First-principles data

compound & symmetry & case & experiment & functional & remark & result \\
\hline
NaBeP & P4/nmm & - & - & PET-OMat-S (machine-learned potential) & without LO-TO splitting & top optical phonon 576 cm⁻¹ \\
SrYAgSeS$_2$ & Cmcm & - & - & r²SCAN & - & gap slope with pressure 0.0 meV/GPa; computed gap slope with log volume 0.00 eV; computed least direct gap slope with log volume -0.69 eV; hydrostatic bulk modulus 47.5 GPa \\
Bi3SiO7 & P63 & - & - & HSE06 & - & computed gap of one spin 4.43 eV \\
Sc$_2$Mn$_2$GeSiC & Cm & - & - & r²SCAN & metallic, and in good metals electrons carry most of the heat & bulk over shear modulus 1.58; longitudinal sound speed 6.23 km/s; transverse sound speed 3.65 km/s; mean sound speed 4.05 km/s; Debye temperature 490 K; minimum lattice thermal conductivity 1.2 W/(m K) \\
V$_8$Ga$_4$BC$_3$ & R3m & +0.8% (0001) biaxial strain & - & PET-MAD-S 1.6 (machine-learned potential) & - & volume 12 Å³ per atom \\
magnesium cyanamide & R$\bar{3}$m & Cu$_\text{Mg}$, under the most favorable growth conditions for the defect & - & r2SCAN with HSE06 band edges & - & formation energy with Fermi level in mid gap 3.33 eV \\
Sc$_6$AuGa$_5$ & Cmmm & - & - & r²SCAN & - & states at Fermi level with spin-orbit coupling 0.58 per eV per atom \\
Fddd TiSi2(010) on R-3 BiI3(0001) & - & - & - & r2SCAN+rVV10 & - & shortest distance across 2.78 Å; interface dipole -0.0501 eV \\
SrSnTeO6 & P312 & Li on Sr's site, in the growth that favours it most & - & r2SCAN with HSE06 band edges & further charges may be stable & formation energy with Fermi level at valence band top (charge +1) 2.98 eV; formation energy with Fermi level at valence band top (charge 0) 2.89 eV; formation energy with Fermi level at valence band top (charge -1) 4.32 eV \\
Hf$_3$ZrFe$_8$ & R3m & - & - & HSE06 & - & net moment 1.3 μB per atom \\
monoclinic Cu$_2$SiS$_3$ & - & - & - & r²SCAN & signs depend on the cell's orientation & piezoelectric stress coefficient (e11) -0.14 C/m²; piezoelectric stress coefficient (e12) -0.04 C/m²; piezoelectric stress coefficient (e13) 0.03 C/m²; piezoelectric stress coefficient (e15) 0.04 C/m²; piezoelectric stress coefficient (e24) -0.03 C/m²; piezoelectric stress coefficient (e26) -0.03 C/m² \\
ScRh3 & Pm-3m & - & a = 3.909 Å (diffraction) & PBE+D3 & - & lattice constant a 3.880 Å \\
Heusler Co$_2$MnSb & Fm$\bar{3}$m & - & - & r²SCAN & - & energy of the cheapest swap of two unlike atoms 1.80 eV \\
Ba$_2$CeMnO$_5$ & Pnma & - & - & r2SCAN+U & - & volume 17 Å³ per atom \\
BaMg$_4$Ge$_2$ & P4$_2$/mnm & - & - & r²SCAN & - & elastic constant (C11) 82.9 GPa; elastic constant (C12) 29.7 GPa; elastic constant (C13) 23.1 GPa; elastic constant (C33) 99.6 GPa; elastic constant (C44) 32.8 GPa; elastic constant (C66) 28.3 GPa \\
Sr$_4$AlRuO$_8$ & Cmmm & - & - & r²SCAN & - & highest phonon frequency 795 cm-1; mean phonon frequency 318 cm-1; Debye temperature of the mean phonon frequency 610 K; widest phonon gap 0 cm-1; zero point energy 59.2 meV/atom; isochoric specific heat at 298 K 0.463 J/(g K) \\